Computed values

When the lanthanum nickel silicide La$_{11}$Ni$_{4}$Si$_{6}$ in C2/m is calculated with r²SCAN, the plasma frequency ω$_{p}$ is 1.26 eV, the v$_{F}$,rms is 1.64 ×10⁵ m/s, the λ × ρ$_{0}$ is 57.1 ×10⁻¹⁶ Ω m², the minimum plasma frequency is 0.81 eV, the maximum Drude plasma frequency is 1.61 eV and the best-axis ρλ is 40.0 ×10⁻¹⁶ Ω m².
When Te in place of P at the interface of TiN(001) on InP(001) (0.72×10¹⁴ per cm²) is calculated with r²SCAN (remark: the Fermi level reaches a band edge; an idealized interface; this method failed its lab check on Si and Ge), the change in the conduction-band Schottky barrier with dopant segregation (doped − undoped) is 0.21 eV.
We ran r²SCAN with HSE06 band edges on Zn-site Al (Al$_{Zn}$) in ordered ZnSe$_{0.25}$S$_{0.75}$ in P$\bar{4}$3m (in the growth that favours it most) and found that its formation energy for E$_{F}$ in the middle of the band gap is -0.28 eV.
When ordered Cs$_{0.5}$Rb$_{0.5}$MgAs in P4mm is calculated with GGA-PBEsol, the c$_{13}$ is 12.62 GPa, the c$_{33}$ is 26.46 GPa, the c$_{44}$ is 10.91 GPa, the Poisson's ratio (Hill) is 0.213, the polycrystalline longitudinal elastic wave velocity v$_{l}$ is 3.331 km/s and the transverse wave speed c$_{T}$ in a polycrystalline solid is 2.012 km/s.
We ran HSE on the Ti-Fe compound Ti$_{4}$Fe in I4/m (at 12 GPa) and found that its volume per atom is 14.2 A^3/atom.
When conduction-band electrons in Ag$_{2}$HgGeTe$_{2}$S$_{2}$ in C2 is calculated with HSE06 + spin-orbit coupling, the (S²σ/τ)_max at T = 300 K subject to abs(S) ≥ 100 μV/K is 1.3 ×10¹⁰ W/(m K² s) and the (S²σ/τ)_max at T = 600 K subject to abs(S) ≥ 100 μV/K is 4.0 ×10¹⁰ W/(m K² s).
When a C-on-S antisite defect (C$_{S}$) in ordered Al$_{2}$CSe$_{0.5}$S$_{0.5}$ in I$\bar{4}$ is calculated with HSE, the (−/0) level relative to the valence band maximum is 0.29 eV, the (−/0) level's depth below the conduction band minimum is 2.00 eV, the (2−/−) level relative to the valence band maximum is 1.41 eV and the (2−/−) level's depth below the conduction band minimum is 0.88 eV.
We ran r²SCAN + spin-orbit coupling on Ba4Zr3S10 in I4/mmm (remark: The undoped crystal's own electrons and holes change the coefficient by 10 μV/K or more up to 10¹⁸ per cm³ at 600 K and up to 10¹⁹ at 900 K, and the second set's often at heavier doping and lower temperature too. Those values, of which some even have their sign reversed, hang on the gap, and on giving electrons and holes the same relaxation time. r2SCAN usually makes a gap too narrow. HSE06 gives these bands a gap of 1.18 eV) and found that its intrinsic S$_{aa}$(600 K) is -504 uV/K and its intrinsic S$_{aa}$(900 K) is -337 uV/K.
When C40 VSi$_{2}$ (-2.4% uniaxial strain along [11-20]) is calculated with GGA-PBEsol, the average DOS within approximately ±0.2 eV of the Fermi level is 0.594 states/eV per atom, the E$_{strained}$ − E$_{unstrained}$ is 9.077 meV/atom and the tension-positive uniaxial stress is -9.855 GPa.
We ran r²SCAN with HSE06 band edges on O-site N (N$_{O}$) in scheelite-type ZrSiO$_{4}$ (remark: further charges may be stable) and found that its (−/0) level relative to the valence band maximum is 2.56 eV and its (−/0) level's depth below the conduction band minimum is 3.42 eV.
We ran r²SCAN0 on MgS in F-43m (on the r2SCAN structure) and found that its computed E$_{gap}$ is 5.60 eV.
When the cesium potassium indium fluoride Cs$_{2}$KInF$_{4}$ in Cm is calculated with AM05, the computed minimum direct band gap is 3.462 eV.
When the barium iridium tin boride Ba$_{2}$Ir$_{2}$Sn$_{2}$B in C2/m is calculated with r²SCAN, the electronic density of states N(E$_{F}$) with SO coupling is 0.35 per eV per atom.
We ran GGA-PBEsol on the (100) surface of Sc2Ti2Sn2O in I4/mmm (4.1 Å film) and found that its average DOS within approximately ±0.2 eV of the Fermi level is 1.194 states/eV per atom.
When CaNiSi in P213 is calculated with r²SCAN, the real part of the dielectric constant at a wavelength of 633 nm is -2.5 and the ε$_{2}$ at 633 nm is 20.
When the Ho-Pt compound Ho$_{2}$Pt in Pnma is calculated with r²SCAN, the bulk resistivity times mean free path along the axis where the product is largest is 34.6 ×10⁻¹⁶ Ω m².
We ran r²SCAN on the Ag-Au-Zn compound Ag$_{2}$AuZn$_{4}$ in Cmmm and found that its avg. Im ε$_{inter}$ for λ from 800 to 2500 nm is 41.
When SnTe2 in Pbca is calculated with r²SCAN+rVV10, the interband ε$_{2}$ at 0.5 eV is 7.0, the interband ε$_{2}$ at 0.75 eV is 11, the interband ε$_{2}$ at 1 eV is 15, the interband ε$_{2}$ at 1.25 eV is 12, the interband ε$_{2}$ at 1.5 eV is 13 and the interband ε$_{2}$ at 2 eV is 13.
We ran r²SCAN on La3MnN5 in I4/mcm and found that its site-projected magnetic moment of Mn is 0.83 μ_B.
When the yttrium indium nitride YIn$_{4}$N$_{5}$ in Pmn2$_{1}$ is calculated with r²SCAN, the volume per atom is 15.5 A^3/atom.
We ran r²SCAN on the Mn-Pd-Bi compound Mn$_{2}$Pd$_{9}$Bi in P4/mmm and found that its manganese 3d occupation number per atom is 5.4, its occupied Mn 3d band center relative to the Fermi level is -2.93 eV, its palladium 4d occupation number per atom is 9.4, its occupied Pd 4d band center relative to the Fermi level is -2.67 eV, its bismuth 6s occupation number per atom is 1.7 and its occupied Bi 6s band center relative to the Fermi level is -11.22 eV.
When the Hf-Nb compound HfNb$_{2}$ in Fd$\bar{3}$m is calculated with r²SCAN, the incompressibility is 151 GPa.
We ran HSE on W2Ge in P-31m and found that its average DOS within approximately ±0.2 eV of the Fermi level is 0.339 states/eV per atom.
When K$_{8}$(H$_{6}$TeO$_{6}$)(P$_{8}$O$_{24}$)·2H$_{2}$O in P$\bar{1}$ is calculated with r²SCAN, the volume per atom is 13.4 A^3/atom. In experiments on it, the volume is 13.42 Å³/atom (diffraction).